DFT results

At the HSE06 hybrid DFT level, triclinic Ca$_{2}$ZrTiSi$_{2}$O$_{10}$ in P$\bar{1}$, triclinic shows a calculated VBM–CBM gap of 5.02 eV. At the MACE-MPA-0 (machine-learned potential) level, tetragonal IrAlO$_{4}$ in I4$_{1}$md, tetragonal (+2% uniaxial strain along [110]) shows a total energy per atom referenced to zero strain of 1.320 meV atom⁻¹ and a σ (uniaxial, tension positive) of 2.158 GPa. According to r2SCAN meta-GGA, cubic Nb$_{2}$Ni$_{3}$RhZn$_{2}$ in Pn$\bar{3}$m, cubic has a B$_{0}$ of 201 GPa. At the r²SCAN+rVV10 level, monoclinic (NS$_{2}$)(AsF$_{6}$) (dithionitronium hexafluoroarsenate) in C2/m, monoclinic shows an average Bader volume of As of 5.0 Å3, an average Bader volume of N of 13.8 Å3, an average Bader volume of S of 22.2 Å3 and an average Bader volume of F of 14.6 Å3. According to r2SCAN meta-GGA, FeNi8Pd3 in Pm has an electron occupation of the 3d subshell per iron atom of 6.5, a centre of gravity of the occupied Fe 3d states with respect to the Fermi energy of -3.63 eV, an electron occupation of the 3d subshell per nickel atom of 8.8, a centre of gravity of the occupied Ni 3d states with respect to the Fermi energy of -2.13 eV, an electron occupation of the 4d subshell per palladium atom of 9.3 and a centre of gravity of the occupied Pd 4d states with respect to the Fermi energy of -3.34 eV. According to r2SCAN meta-GGA, interstitial H at the Ag(110)/GaAs(110) interface (2.2×10¹⁴ per cm²) (remark: another sort of site lies lower; an idealized interface; this method failed its lab check on Si and Ge) has an interstitial energy in the GaAs interior with respect to the main interface site of 1.59 eV, an energy difference, interfacial interstitial minus principal interface site of 0.00 eV, an energy of the dopant on an interfacial Ag site with respect to the main interface site of -0.11 eV and an energy of the interstitial configuration in the interior of silver, measured from the primary interface site of 0.50 eV. According to RPBE, CaWO4 in I41/a (remark: without LO-TO splitting) has a highest optical phonon frequency at Γ of 883 cm^-1. Measurements on it find a highest zone-centre phonon of 910 cm⁻¹ (spontaneous Raman). At the r2SCAN meta-GGA level, rhombohedral Ce$_{5}$Mn$_{2}$B$_{6}$ in R$\bar{3}$m, rhombohedral shows an EFG V$_{zz}$ (Mn) of 2.06 ×10²¹ V/m², a manganese electric field gradient (EFG) asymmetry parameter of 0.00, an abs(C$_{Q}$) for Mn of 16.4 MHz, a Mn NQR frequency ν$_{NQR}$ (highest line) of 4.92 MHz, an EFG V$_{zz}$ (B) of 0.50 ×10²¹ V/m² and a boron electric field gradient (EFG) asymmetry parameter of 0.12. According to r2SCAN meta-GGA, tetragonal MgPt$_{2}$Ag in P4/mmm, tetragonal has a mean imaginary part of the interband dielectric function from 800 to 2500 nm of 26. At the r²SCAN+rVV10 level, monoclinic Ge$_{2}$SiSe$_{4}$ in P2$_{1}$/c, monoclinic shows an elastic stiffness C11 of 35.2 GPa, an elastic stiffness C12 of 8.8 GPa, an elastic stiffness C13 of 18.9 GPa, an elastic stiffness C22 of 26.1 GPa, an elastic stiffness C23 of 14.5 GPa and an elastic stiffness C33 of 33.7 GPa. At the r2SCAN meta-GGA level, orthorhombic TiFeNiPt in Pmmm, orthorhombic shows a DOS at the Fermi level (SOC included) of 0.34 per eV per atom and a cohesive energy including spin-orbit coupling of 5.30 eV/atom. At the r²SCAN+rVV10 shifted to the HSE06 gap level, C12H10Br2Te in I41 shows a n$_{∞}$ of 1.99, an electronic dielectric constant of 3.97, a refractive index at a wavelength of 589 nm of 2.09, a long-wavelength refractive-index anisotropy of 0.210, a birefringence Δn at 589 nm of 0.267 and a V$_{d}$ of 13. According to r²SCAN+rVV10 with HSE06 band edges, interstitial Si in monoclinic Ba$_{2}$SiSe$_{4}$ in P2$_{1}$/m, monoclinic has a charge-state transition level (4+/2+) referenced to the VBM of 0.10 eV, a charge-state transition level (4+/2+) under the CBM of 3.15 eV, a charge-state transition level (2+/0) referenced to the VBM of 1.37 eV, a charge-state transition level (2+/0) under the CBM of 1.88 eV, an acceptor ionization energy (0/-) of 1.81 eV and a charge-state transition level (0/-) under the CBM of 1.44 eV. At the r2SCAN meta-GGA level, monoclinic PdSnSb in P2$_{1}$/c, monoclinic shows an elastic stiffness C44 of 66.6 GPa, an elastic stiffness C55 of 58.6 GPa, an elastic stiffness C66 of 17.3 GPa, an elastic stiffness C15 of 3.9 GPa, an elastic stiffness C25 of -1.0 GPa and an elastic stiffness C35 of -2.6 GPa. According to r2SCAN meta-GGA, the (010) surface of HfZrO in P21/c (ending in half a plane of O over HfZr) has a change in distance of the outermost O atoms from the slab midplane on relaxation of -0.14 Å. According to GGA-PBEsol, triclinic Ag$_{2}$Sn in P$\bar{1}$, triclinic has a DOS within ~0.4 eV of E$_{F}$ of 0.325 states/eV per atom.